Simulation summary

- Ag8In (space group I4/mmm, no. 139): r2SCAN meta-GGA energy above the convex hull 8 meV per atom, cohesive energy 2.84 eV per atom, N(EF) 0.27 per eV per atom, bare electronic specific heat coefficient γ 5.76 mJ/(mol K²), D_calc 10.16 g cm⁻³
- Ba2CuSi3 (space group Fmmm): r2SCAN meta-GGA energy above the convex hull 0.0 meV per atom, cohesive energy 4.16 eV per atom, N(EF) 0.17 per eV per atom, bare electronic specific heat coefficient γ 2.40 mJ/(mol K²), D_calc 4.63 g cm⁻³
- SrMgAgZn2 (space group Imm2): r2SCAN meta-GGA energy above the convex hull 44 meV per atom, cohesive energy 2.06 eV per atom, N(EF) 0.54 per eV per atom, bare electronic specific heat coefficient γ 6.30 mJ/(mol K²), D_calc 5.20 g cm⁻³
- Sc2FeGeC (space group P4/mmm): r2SCAN meta-GGA energy above the convex hull 28 meV per atom, cohesive energy 5.44 eV per atom, N(EF) 0.30 per eV per atom, bare electronic specific heat coefficient γ 3.50 mJ/(mol K²), D_calc 4.95 g cm⁻³
- RbCuUSe4 (space group P2_1/m, no. 11): r2SCAN+rVV10 energy above the convex hull 45 meV per atom, cohesive energy 4.20 eV per atom, N(EF) 0.20 per eV per atom, bare electronic specific heat coefficient γ 3.36 mJ/(mol K²), D_calc 6.43 g cm⁻³, formation energy with SOC -1.099 eV per atom
- Ca2YPt2 (space group P4/mbm, no. 127): r2SCAN meta-GGA energy above the convex hull 96 meV per atom, cohesive energy 4.86 eV per atom, N(EF) 0.71 per eV per atom, bare electronic specific heat coefficient γ 8.40 mJ/(mol K²), D_calc 7.65 g cm⁻³, formation energy with SOC -0.898 eV per atom
- Hf2Fe3Ir (space group R-3m, no. 166): r2SCAN meta-GGA energy above the convex hull 6 meV per atom, cohesive energy 6.11 eV per atom, N(EF) 0.54 per eV per atom, bare electronic specific heat coefficient γ 7.62 mJ/(mol K²), D_calc 13.08 g cm⁻³, formation energy with SOC -0.484 eV per atom
- YPt2Zn (space group R-3m, no. 166): r2SCAN meta-GGA energy above the convex hull 79 meV per atom, cohesive energy 5.21 eV per atom, N(EF) 0.34 per eV per atom, bare electronic specific heat coefficient γ 3.16 mJ/(mol K²), D_calc 11.98 g cm⁻³, formation energy with SOC -0.935 eV per atom
- Mo3CoB3 (space group Cmcm, no. 63): r2SCAN meta-GGA energy above the convex hull 0.0 meV per atom, cohesive energy 6.23 eV per atom, N(EF) 0.46 per eV per atom, bare electronic specific heat coefficient γ 7.56 mJ/(mol K²), D_calc 8.84 g cm⁻³
- Ni6Ge2P (space group P-62m, no. 189): r2SCAN meta-GGA energy above the convex hull 0.0 meV per atom, cohesive energy 4.72 eV per atom, N(EF) 0.21 per eV per atom, bare electronic specific heat coefficient γ 4.59 mJ/(mol K²), D_calc 8.50 g cm⁻³
- PdTe (space group Fm-3m): r2SCAN meta-GGA energy above the convex hull 87 meV per atom, cohesive energy 3.47 eV per atom, N(EF) 0.56 per eV per atom, bare electronic specific heat coefficient γ 2.64 mJ/(mol K²), D_calc 9.00 g cm⁻³, formation energy with SOC -0.277 eV per atom; vs experiment: PdTe (P63/mmc): cohesive energy 626 kJ/mol (heats of formation), Sommerfeld coefficient 6.3 mJ/(mol K²) (below 10 K, from the heat capacity, on a polycrystal), formation enthalpy -39 kJ/mol (298 K); PdTe (kotulskite, nickeline type, P63/mmc): density 9.18 g/cm³
- RbHg2 (space group Imma): r2SCAN meta-GGA energy above the convex hull 0.0 meV per atom, cohesive energy 0.85 eV per atom, N(EF) 0.54 per eV per atom, bare electronic specific heat coefficient γ 3.81 mJ/(mol K²), D_calc 7.75 g cm⁻³, formation energy with SOC -0.296 eV per atom; vs experiment: density 8.06 g/cm³ (KHg2 type)
- Pd8AuSi2 (space group P1, no. 1): r2SCAN meta-GGA energy above the convex hull 70 meV per atom, cohesive energy 4.54 eV per atom, N(EF) 0.40 per eV per atom, bare electronic specific heat coefficient γ 10.3 mJ/(mol K²), D_calc 11.04 g cm⁻³, formation energy with SOC -0.393 eV per atom
- PdCrTe3 (space group R-3): r2SCAN meta-GGA energy above the convex hull 91 meV per atom, cohesive energy 3.19 eV per atom, N(EF) 0.58 per eV per atom, bare electronic specific heat coefficient γ 6.85 mJ/(mol K²), D_calc 7.22 g cm⁻³, formation energy with SOC -0.311 eV per atom
- Ag4ZnF7 (space group C2/m, no. 12): r2SCAN meta-GGA energy above the convex hull 47 meV per atom, cohesive energy 3.11 eV per atom, N(EF) 0.39 per eV per atom, bare electronic specific heat coefficient γ 11.2 mJ/(mol K²), D_calc 6.53 g cm⁻³
- PtAuBi (space group F-43m): r2SCAN meta-GGA energy above the convex hull 96 meV per atom, cohesive energy 3.88 eV per atom, N(EF) 0.38 per eV per atom, bare electronic specific heat coefficient γ 2.67 mJ/(mol K²), D_calc 14.72 g cm⁻³, formation energy with SOC 0.014 eV per atom